First-principles data

9R-BaRuO3 (space group R-3m), -3.6% uniaxial strain along [11-20], other dimensions held
functional: DFT-PBEsol
minimum optical phonon frequency ω_min at the Γ point (imaginary modes negative): 47.58 cm⁻¹

C₈H₂₀Cl₄MoO₂ (space group P2₁/c, no. 14)
functional: r2SCAN+rVV10
formation energy relative to the convex hull: 88 meV per atom
cohesive energy of the solid: 4.01 eV atom⁻¹
calculated density: 1.82 g/cc

K₂TlGaSe₆ (space group Cm, no. 8)
functional: DFT (LDA)
mean atomic volume: 26.7 Å³/atom

RbK₄CuAs₂ (space group P6₃/mmc, no. 194)
functional: r2SCAN+rVV10
formation energy per atom: -0.46 eV atom⁻¹

Zr2W3Re (space group R-3m), (10-17) surface
functional: DFT (r2SCAN)
surface energy per unit area: 3.26 J m-2

LiNbO3-type MgTiO₃, [112̄0] axis strained uniaxially by +1%
functional: DFT-PBEsol
ε(0): 24.0
lab value: unstrained MgTiO3 (R-3): static permittivity = 17

Ca₂AgZn₄Ge₃ (space group P4̄m2, no. 115)
functional: DFT (r2SCAN)
Ca 3d contribution to N(EF) in states per eV per Ca atom: 0.27
Ag 4d contribution to N(EF) in states per eV per Ag atom: 0.044
Zn 3d contribution to N(EF) in states per eV per Zn atom: 0.011
Ge 4s contribution to N(EF) in states per eV per Ge atom: 0.019
Ge 4p contribution to N(EF) in states per eV per Ge atom: 0.34

rhombohedral perovskite KNbO₃, ε_biax = +1% in the (112̄0) plane
functional: PET-OMat-S (machine-learned potential)
mean atomic volume: 13.9 Å³/atom
lab value: unstrained KNbO3 (P4mm): volume = 12.98 Å³/atom (diffraction)